{"formula": "TaFeSe4", "case": "two-dimensional (2D) nanosheet, +3.6% uniaxial strain along a shortest lattice vector, other dimensions held", "xc": "r2SCAN", "DOS within ~0.2 eV of EF [states/eV per atom]": 0.254, "elastic strain energy [meV/atom]": 12.59, "in-plane uniaxial stress (+ tensile, − compressive) [N/m]": 3.346}
{"formula": "RbScBrCl2", "sg": "Cmcm", "xc": "PBE", "ΔEf [eV per atom]": -1.9}
{"formula": "Sn7Os3", "sg": "No. 229", "xc": "r2SCAN", "calculated density [g/cm3]": 11.10, "energy above the convex hull of competing phases [meV/atom]": 52, "atomisation energy per atom [eV per atom]": 4.67, "density of states at the Fermi energy [per eV per atom]": 0.56}
{"formula": "NiRuAl2", "sg": "P4/mmm", "xc": "PBE", "DOS within ~0.2 eV of EF [states/eV per atom]": 0.351, "mean Fermi speed [10⁵ m/s]": 5.281, "modulus of rigidity (Hill average) [GPa]": 100.4, "VRH Young's modulus [GPa]": 253.4, "c11 [GPa]": 280.4, "c12 [GPa]": 130.5}
{"formula": "cubic TiF3", "xc": "r2SCAN", "cell volume per atom [Å³/atom]": 15, "measured": "TiF3 (R-3c): volume = 14.53 Å³/atom (diffraction)"}
{"formula": "CdFeS2", "sg": "I-42d", "xc": "HSE06", "theoretical minimum direct energy gap [eV]": 2.65}
{"formula": "Rb2TeI2Cl4", "sg": "P-1", "xc": "PBE0", "PBE0 band gap [eV]": 3.14}
{"formula": "ScO(OH)·H2O", "sg": "P21", "xc": "r2SCAN", "ΔEf [eV per atom]": -2.0, "measured": "Sc(OH)3 (Im-3): formation enthalpy = -1364 kJ/mol (298.15 K)"}
{"formula": "CuTi5As3", "sg": "No. 193", "xc": "r2SCAN", "calculated density [g/cm3]": 6.48, "energy above the convex hull of competing phases [meV/atom]": 56, "atomisation energy per atom [eV per atom]": 4.82, "density of states at the Fermi energy [per eV per atom]": 0.48}
{"formula": "FeCoAs", "sg": "P-62m", "xc": "r2SCAN", "magnetization M [μB per atom]": 0.0}
{"formula": "RhTi2", "sg": "No. 139", "xc": "anisotropic Eliashberg theory in PBEsol", "superconducting transition temperature from anisotropic Eliashberg theory [K]": 0.0}
{"formula": "Sr2CoO3F", "sg": "P4/nmm", "xc": "PBE", "magnetization M [μB per atom]": 0.0}
{"formula": "TlBiCl4", "sg": "P2/c", "xc": "r2SCAN+rVV10", "frequency of the lowest Γ-point optical mode [cm-1]": 29, "max. Gamma-point phonon frequency (incl. LO/TO splitting) [cm-1]": 289, "mean infrared-active phonon frequency [cm-1]": 68}
{"formula": "Ba2AlNbO6", "sg": "Fm-3m", "case": "temperature: 600, doping: 21", "xc": "scattering in proportion to the density of states in r2SCAN with spin-orbit coupling", "Seebeck coefficient at 600 K and an electron concentration of 10²¹ cm⁻³ with a scattering rate proportional to the density of states [uV/K]": -168, "Seebeck coefficient at 600 K and a hole concentration of 10²¹ cm⁻³ with a scattering rate proportional to the density of states [uV/K]": 203}
{"formula": "Zn3Ni4Ge", "sg": "No. 229", "xc": "r2SCAN", "cell volume per atom [Å³/atom]": 12}
{"formula": "hexagonal CdTe", "xc": "Stillinger-Weber (force field)", "cell volume per atom [Å³/atom]": 34, "measured": "CdTe (F-43m): volume = 34.01 Å³/atom (diffraction)"}
{"formula": "L12 Co3Ti", "sg": "No. 221", "xc": "r2SCAN", "transport spin polarisation Pt [%]": -53, "minimum plasma frequency over all directions [eV]": 4.67, "largest principal plasma frequency [eV]": 4.67, "ρλ product [10⁻¹⁶ Ω m²]": 9.0, "ρλ figure of merit along the optimum axis [10⁻¹⁶ Ω m²]": 9.0, "ρλ along the worst axis [10⁻¹⁶ Ω m²]": 9.0}
{"formula": "TiHfBa2O6", "sg": "No. 99", "xc": "r2SCAN, of the electrons alone, at long wavelengths", "refractive index": 2.183, "Δn": 0.071}
{"formula": "zircon-type LuVO4", "sg": "I41/amd", "case": "at 9 GPa", "xc": "LDA", "theoretical Eg (direct) [eV]": 3.007, "measured": "LuVO4 (I41/amd) at ambient pressure: band gap = 3.8 eV (single crystal)"}
{"formula": "AlB2P2As", "sg": "I-4m2", "case": "+0.5% uniaxial strain along [001]", "xc": "PBEsol", "lowest zone-center optical phonon frequency (negative if imaginary) [cm-1]": 143.6, "orientation-averaged phonon thermal conductivity at 300 K [W/m·K]": 112.1, "κL (⊥ c, 300 K) [W/m·K]": 134.9, "mean κ_lat of the monoisotopic crystal at T = 300 K [W/m·K]": 114.3}
{"formula": "O3-NaTiO2", "sg": "R-3m", "xc": "PBEsol", "cell volume per atom [Å³/atom]": 10}
{"formula": "Mg4S5O18", "sg": "No. 11", "xc": "r2SCAN+rVV10", "calculated density [g/cm3]": 2.93, "energy above the convex hull of competing phases [meV/atom]": 42, "atomisation energy per atom [eV per atom]": 4.76}
{"formula": "LiSbS2", "sg": "No. 43", "xc": "r2SCAN", "hole effective mass in the heaviest direction [m0]": 0.43, "valence-band DOS effective mass [m0]": 0.30, "VB1–VB2 splitting at the VBM [eV]": 0.64, "minimum splitting between the top two valence bands near the VBM [eV]": 0.30, "max(me*, mh*) over all directions [m0]": 1.36}
{"formula": "HgAg2I4", "sg": "No. 111", "xc": "PET-OMat-S+D3(BJ) (machine-learned potential)", "cell volume per atom [Å³/atom]": 36, "measured": "volume = 36.41 Å³/atom (diffraction)"}
{"formula": "K2PtC2", "sg": "P-3m1", "xc": "PBE", "lowest zone-center optical phonon frequency (negative if imaginary) [cm-1]": 50.93}
{"formula": "Ti2CGe MAX phase", "sg": "No. 194", "case": "+3% biaxial strain in the (0001) plane", "xc": "PBEsol", "theoretical band-gap energy [eV]": 0.0, "measured": "unstrained Ti2CGe (P63/mmc): band gap = 0 eV (a metal, no gap)"}
{"formula": "TlSbTe2", "sg": "No. 166", "xc": "HSE06+D3", "magnetization M [μB per atom]": 0.0}
{"formula": "Ni3Sc", "sg": "No. 194", "xc": "r2SCAN", "ΔEf [eV per atom]": -0.4}
{"formula": "CuPt2Fe", "sg": "No. 123", "xc": "r2SCAN+rVV10", "calculated density [g/cm3]": 15.64, "energy above the convex hull of competing phases [meV/atom]": 21, "atomisation energy per atom [eV per atom]": 5.62, "density of states at the Fermi energy [per eV per atom]": 0.28, "measured": "density = 15.6 g/cm³ (tulameenite, calculated from lattice constants, X-ray cell)"}
{"formula": "Cd2MgSr", "sg": "No. 225", "xc": "r2SCAN", "calculated density [g/cm3]": 5.28, "energy above the convex hull of competing phases [meV/atom]": 54, "atomisation energy per atom [eV per atom]": 1.65, "density of states at the Fermi energy [per eV per atom]": 0.57}
{"formula": "MgCaLiSiN3", "sg": "No. 12", "xc": "HSE06", "theoretical band-gap energy [eV]": 4.2, "measured": "MgCaLiSiN3 (C2/m): band gap = 4.6 eV (powder, doped, UV/vis reflectance edge)"}
{"formula": "RbTl3Te4", "sg": "C2", "xc": "r2SCAN", "calculated density [g/cm3]": 6.96, "energy above the convex hull of competing phases [meV/atom]": 23, "atomisation energy per atom [eV per atom]": 2.47}